Calculated properties

At the GGA-PBEsol level, Hf2Ni2Zn3 (C2/m) shows a volume of 15 Å³ per atom. At the r2SCAN+U level, tetragonal F7Fr3Mo (P4/mbm) shows a volume of 22 Å³ per atom. At the r²SCAN level, monoclinic La8Mg3 (C2/m) shows a volume of 35 Å³ per atom. According to r²SCAN, rhombohedral Cd2O6PaTl (R3) has a volume of 14 Å³ per atom. In the lab, InS (Pnnm) shows a volume of 23.29 Å³/atom (diffraction). According to DFT-LDA, InS (R-3m) has a volume of 25 Å³ per atom. At the WC level, TiTaMoIr (F-43m) shows a volume of 15 Å³ per atom. At the r2SCAN+rVV10 level, hexagonal CrMoS2Se2 (P-6m2) shows a volume of 19 Å³ per atom. According to r²SCAN, tetragonal B4CoY (I4/mmm) has a volume of 10 Å³ per atom. At the BEEF-vdW level, trigonal CuO6SrTe (P-31c) shows a volume of 14 Å³ per atom. When B3Ca5FO9 (Cm) at ambient pressure is measured, the volume is 12.59 Å³/atom (diffraction). At the GGA-PBEsol level, monoclinic B3Ca5FO9 (Cm) (under 8 GPa pressure) shows a volume of 12 Å³ per atom. According to r²SCAN, tetragonal Al5CaPt (P4/mmm) has a volume of 18 Å³ per atom. According to r2SCAN+rVV10, monoclinic AlInO4Sn (P21/c) has a volume of 13 Å³ per atom.